First-principles data

crystal  space group  system  method  harmonic vibrational heat capacity at 298 K calculated with r2SCAN [J/(mol K)]  measured
Ho₂Ge₂O₇ pyrochlore  -  element: Ho  r²SCAN, harmonic, at constant volume  202  Ho2Ge2O7 (P41212): heat capacity = 223.9 J/(mol K) (polycrystal, 298 K, DSC at 350-1000 K)
tetragonal MnGa₃ intermetallic  P4₂/mnm, #136  -  r²SCAN, harmonic, at constant volume  93.6  -